Computed values

Mg2Al2Se5 (space group P-3m1); r²SCAN, of the electrons alone, at long wavelengths; n_max − n_min: 0.038; optical refractive index: 2.318
Nb2CN (space group P3m1); PET-OMat-S (machine-learned potential); mean atomic volume: 14.0 Å³/atom
Nb3AuB4 (space group P-6m2); isotropic Eliashberg theory in PBEsol; superconducting critical temperature Tc from the isotropic Eliashberg equations: 3.6 K
Li2SnV3O8 (space group Cc); r²SCAN+U; ρ_calc: 4.75 g/cm^3; signed distance to the hull of all other phases (positive above): 6 meV per atom
CsNO3 (space group Pmmn); r²SCAN+rVV10; ρ_calc: 3.87 g/cm^3; cohesive energy (E_coh): 3.96 eV atom⁻¹ [expt.: CsNO3 (α): density 3.685 g/cm³ (293 K)]
BaFe2O4 (space group Ima2), double counting: following, kelvin: 600; PBEsol+DMFT at 600 K, paramagnetic; charge gap of the paramagnetic DMFT solution: 4.0 eV; maximum single-axis long-lived local moment of the paramagnetic phase from DMFT: 4.6 μ_B; largest DMFT instantaneous local moment m_inst along the spin quantisation axis: 4.67 μ_B
ThPo (space group Pm-3m); r²SCAN+rVV10; ρ_calc: 12.05 g/cm^3; signed distance to the hull of all other phases (positive above): -84 meV per atom; cohesive energy (E_coh): 5.33 eV atom⁻¹; DOS at the Fermi level: 0.44 per eV per atom
GdMg7 (space group Cmcm); GGA-PBE; mean atomic volume: 24.3 Å³/atom
TaNi2Ga (space group Fm-3m); PET-OMAD-S (machine-learned potential); lowest zone-center optical phonon frequency (negative if imaginary): 135.7 1/cm
β-tin elemental silicon (space group I41/amd); LAK; D(E) averaged from about 0.4 eV below to about 0.4 eV above EF: 0.353 states/eV per atom
Ga3AlN4 (space group I-42m); GGA-PBEsol (remark: without LO-TO splitting); highest Γ-point phonon frequency: 701 1/cm
tellurium(IV) oxide (TeO2) (space group P21/c); r²SCAN; mean atomic volume: 16.1 Å³/atom [expt.: TeO2 (P41212): volume 14.70 Å³/atom (diffraction)]
Pt3Sn2Se6 (space group P3m1); HSE06; formation energy per atom: -0.53 eV atom⁻¹
spinel zinc cobaltite; r²SCAN; mean atomic volume: 9.3 Å³/atom
PdPtGe (space group I-4m2); r²SCAN; mean atomic volume: 16.5 Å³/atom
PbGe2Se2S (space group Ama2); HSE06; calculated E_gap: 0.79 eV
gallium(II) selenide (GaSe), two-dimensional (2D) nanosheet, two layers, turned 180°, Se over a hollow; revPBE+D3(BJ); calculated direct gap Eg,dir: 1.544 eV
Cs2SrPbSn3 (space group Pmn21); HSE06; calculated lowest direct bandgap: 1.08 eV
vanadium metal (V) (space group Im-3m); r²SCAN; D(E) averaged from about 0.4 eV below to about 0.4 eV above EF: 1.516 states/eV per atom
HfZrSe4 (space group P21/m); mBJ; calculated E_gap: 1.17 eV
Mg3Bi2 (space group P-3m1), on the lattice of Mg3Sb2; PET-OMAD-S (machine-learned potential); Voigt–Reuss–Hill shear modulus: 20.09 GPa; E_VRH: 53.54 GPa; C11: 79.74 GPa; C12: 49.22 GPa; C13: 34.87 GPa; C33: 82.10 GPa [expt.: unstrained Mg3Bi2 (P-3m1): shear modulus 13.4 GPa (resonant ultrasound spectroscopy), Young's modulus 36 GPa (by resonant ultrasound spectroscopy)]
La3Ru (space group Pnma); r²SCAN; formation energy per atom: -0.25 eV atom⁻¹
K2Pb(SO4)2 (space group R-3m); HSE06; net magnetic moment μ: 0.00 μB/atom
TaSiC2 (space group P-4m2); GGA-PBEsol; lowest zone-center optical phonon frequency (negative if imaginary): 82.69 1/cm
MoSi2-type Ti2Pd (space group I4/mmm), +0.75% biaxial strain in the (001) plane; GGA-PBEsol; lowest zone-center optical phonon frequency (negative if imaginary): 155.0 1/cm; phonon-induced electrical resistivity parallel to the basal plane at 300 K: 13.88 μΩ·cm; ρph(300 K) along c: 18.59 μΩ·cm; electron-phonon coupling strength λ: 0.282; mean free path of electrons at 300 K: 7.881 nm
ScPdP (space group F-43m); r²SCAN+rVV10; net magnetic moment μ: 0.00 μB/atom
Sr2MgSi2 (space group P4/mbm); r²SCAN; formation energy per atom: -0.38 eV atom⁻¹
Fe2GaMoO6 (space group Pna21); r²SCAN+U; ρ_calc: 5.59 g/cm^3; signed distance to the hull of all other phases (positive above): 33 meV per atom
W3FeB4 (space group Pmm2); r²SCAN; ρ_calc: 13.63 g/cm^3; cohesive energy (E_coh): 6.99 eV atom⁻¹; DOS at the Fermi level: 0.25 per eV per atom
rock-salt strontium monoselenide; r²SCAN; mean atomic volume: 30.9 Å³/atom [expt.: volume 30.23 Å³/atom (diffraction)]
K2PdPt2Se4 (space group Fmmm); HSE06 with spin-orbit coupling; bandgap calculated using HSE06 with SOC: 1.19 eV; HSE06 spin splitting at the valence band maximum: 0.000 meV; HSE06 valence-band-edge Rashba constant: 0.00 eV Å; HSE06 spin splitting at the conduction band minimum: 0.000 meV; HSE06 Rashba coefficient αR at the CBM: 0.00 eV Å; valley splitting at the valence band maximum (HSE06): 0.000 meV
TlInS2-II (space group R-3m); GGA-PBEsol; lowest zone-center optical phonon frequency (negative if imaginary): 46.76 1/cm; average lattice thermal conductivity at 300 K: 1.261 W m-1 K-1; lattice thermal conductivity perpendicular to the c axis at 300 K: 1.361 W m-1 K-1; average lattice thermal conductivity of the isotopically pure crystal at 300 K: 1.262 W m-1 K-1